Simulation summary

| compound | space group | case | functional | remark | result | experimental value |
|---|---|---|---|---|---|---|
| Hg3Zn3Se2Te4 | Pmm2 | neutral Zn-on-Hg antisite (site 2 of 3), 24-atom cell | B3LYP | - | computed largest energy gap near the Fermi level 0.987 eV; computed energy gap between occupied and unoccupied states 0.987 eV | - |
| orthorhombic cadmium zinc oxide (CdZnO2) | Pna2_1 | - | B3LYP | - | computed largest energy gap near the Fermi level 1.913 eV; computed energy gap between occupied and unoccupied states 1.913 eV | - |
| trigonal Pt2SnSSe5 | P3m1 | neutral Se-on-Pt antisite (next to 6 Se), 36-atom cell | HSE06+D3(BJ) | - | computed largest energy gap near the Fermi level 0.511 eV; computed energy gap between occupied and unoccupied states 0.511 eV | - |
| tetragonal scandium gallium aluminum nitride (ScGa2AlN4) | P-4m2 | - | DD-RSH-CAM | - | computed largest energy gap near the Fermi level 3.893 eV; computed energy gap between occupied and unoccupied states 3.893 eV | - |
| AuInCr4S8 | F-43m | - | HSE06 | - | computed largest energy gap near the Fermi level 0.952 eV; computed energy gap between occupied and unoccupied states 0.952 eV; highest spin magnetic moment among all atomic sites 2.992 μ_B | - |
| cubic calcium pyrotantalate | Fd-3m | Co-on-Ca substitution, 1 in 8 | HSE06 | doubtful | computed largest energy gap near the Fermi level 3.642 eV | - |
| cubic barium ruthenium indium oxide (Ba2RuInO6) | Fm-3m | N-on-O substitution, 1 in 18 | r2SCAN | not the ground state | computed largest energy gap near the Fermi level 0.357 eV; computed energy gap between occupied and unoccupied states 0.357 eV | - |
| triclinic AlMnY3PS6 | P1 | far pair | HSE12 | not the ground state | computed largest energy gap near the Fermi level 1.005 eV; computed energy gap between occupied and unoccupied states 1.005 eV; total spin magnetic moment of the cell 8 μ_B; highest spin magnetic moment among all atomic sites 4.128 μ_B | - |
| wolframite-type ScNbO4 | P2/c | - | DD-r2SCANH | - | computed largest energy gap near the Fermi level 5.865 eV; computed energy gap between occupied and unoccupied states 5.865 eV | band gap 4.8 eV (monoclinic wolframite-type, powder, UV-vis diffuse reflectance) |
| cubic hafnium titanium oxide (Hf3TiO8) | P-43m | neutral native Hf interstitial, 24-atom cell | r2SCAN | - | computed largest energy gap near the Fermi level 2.913 eV; computed energy gap between occupied and unoccupied states 0.585 eV | - |
| ZnIrF6 | R-3 | - | HSE06 | - | computed largest energy gap near the Fermi level 2.097 eV; computed energy gap between occupied and unoccupied states 2.059 eV; highest spin magnetic moment among all atomic sites 0.793 μ_B | - |